First-principles data

r²SCAN run on In1 Ir2 Sr8 in No. 12 finished: net moment = 0.1 μB per atom
r²SCAN run on Ag1 Cd1 F6 Ga1 in No. 163 finished: calculated band gap = 2.1 eV
HSE06 run on Ag1 F3 Mg1 in No. 167, (11-20) surface, terminated by 2 F, with F beneath, from the bulk band edges finished: surface electron affinity = 3.8 eV
r²SCAN run on ZnGaAlTe2Se2 in P1 (remark: signs depend on the cell's orientation) finished: second-harmonic coefficient (d12) = 4.66 pm/V, second-harmonic coefficient (d33) = 2.34 pm/V, second-harmonic coefficient (d13) = -2.31 pm/V, second-harmonic coefficient (d16) = -1.19 pm/V
r2SCAN and HSE06 run on Ag3ZnF8 in Cm finished: electronic permittivity = 3.21, ionic permittivity = 4.59, refractive index = 1.79, birefringence = 0.465, reflectance below the gap = 0.080, electronic polarisability = 19.9 Å³ per formula unit
r²SCAN run on 1T-LiVS2 finished: net moment = 0.0 μB per atom
r²SCAN run on In1 Sc1 Zn1 Zr1 in No. 47 finished: net moment = 0.0 μB per atom
r²SCAN run on NiAs-type VP finished: largest atomic moment = 1.14 μB, magnetisation = 0.00 T, size of the spin polarisation at Fermi level = 0.00 %, lead of parallel spins over the best other order = -61 meV per magnetic atom
r2SCAN+U run on B2 Mn1 O8 Si2 in No. 163 (remark: the magnetic order is undecided) finished: largest atomic moment = 4.38 μB, magnetisation = 0.45 T, lead of parallel spins over the best other order = 0.0 meV per magnetic atom
r2SCAN+U+rVV10 run on Cl6 Cu1 K1 Mn1 in No. 5 finished: mean Bader basin volume (K) = 21.4 Å³, mean Bader basin volume (Cu) = 10.9 Å³, mean Bader basin volume (Mn) = 9.6 Å³, mean Bader basin volume (Cl) = 30.8 Å³
r2SCAN+rVV10 run on Cu1 Na1 O2 Rb4 Se1 in No. 123 finished: electrons per atom (filled shells, Se 4p) = 5.3, band centre from the valence band top (filled shells, Se 4p) = -1.33 eV
HSE06 + SOC run on Ag2PdF6 in P42/mnm, electrons finished: Seebeck coefficient at 900 K (doping 1e+18 per cm³) = -747 μV/K, Seebeck coefficient at 900 K (doping 1e+19 per cm³) = -548 μV/K, Seebeck coefficient at 900 K (doping 1e+20 per cm³) = -350 μV/K, Seebeck coefficient at 900 K (doping 1e+21 per cm³) = -158 μV/K
r2SCAN+rVV10 run on Ir1 La4 S1 Se2 in No. 10, Ir-193 Moessbauer spectrometry finished: isomer shift against Ir metal (Ir) = 3.69 mm/s
WC run on B2 RuAl, substitutional Lu impurity at the Ru site (Lu_Ru), substituted fraction x = 1/16 finished: density of states within about 0.4 eV of the Fermi level = 0.764 states/eV per atom
r²SCAN run on Al3 Pd2 U1 in No. 191, neutral Pd-site vacancy (V_Pd) finished: energy of a vacancy of the most electronegative element = 2.49 eV, change of the net moment by a vacancy = 0.21 μB
r2SCAN+rVV10 run on Ba1 Se2 in No. 15 finished: field gradient Vzz (Ba) = -3.01 ×10²¹ V/m², field gradient's asymmetry (Ba) = 0.41, quadrupole coupling size (Ba) = 17.2 MHz, highest NQR line (Ba) = 8.82 MHz, field gradient Vzz (Se) = 58.3 ×10²¹ V/m², field gradient's asymmetry (Se) = 0.10
r²SCAN run on CaSc2O4 in Fd-3m finished: elastic constant (C11) = 183 GPa, elastic constant (C12) = 126 GPa, elastic constant (C44) = 77.2 GPa
HSE06 run on Li2 S4 Si1 Sr1 in No. 121 finished: calculated least direct gap = 3.78 eV, calculated band gap with spin-orbit coupling = 3.78 eV [observed: band gap 3.94 eV (powder, 295 K, diffuse reflectance), band gap 3.94 eV (tetragonal)]
GGA-PBEsol run on C2 Ta1 V2 in No. 15 finished: density of states within about 0.2 eV of the Fermi level = 0.554 states/eV per atom, shear modulus (Hill average) = 137.7 GPa, Young's modulus (Hill average) = 347.2 GPa, Poisson's ratio (Hill average) = 0.261, longitudinal speed of sound in a polycrystal = 6.753 km/s, transverse speed of sound in a polycrystal = 3.843 km/s
r²SCAN run on O2 P1 in No. 141 finished: density of states within about 0.2 eV of the Fermi level = 0.265 states/eV per atom
r²SCAN run on Br1 C1 I1 N2 Sr2 in No. 8 finished: mean distance from the Sr site to its 3 nearest neighbours = 2.637 Å
HSEsol run on Hg3SeS2 in C2 finished: calculated band gap = 1.8 eV
r²SCAN run on Ba2 F8 Sr1 in No. 12 finished: mean electron mass = 11.00 electron masses
HISS run on Li1 Se2 Tb1 in No. 166, (11-20) surface, slab thickness = 4.0 Å finished: net moment = 1.5 μB per atom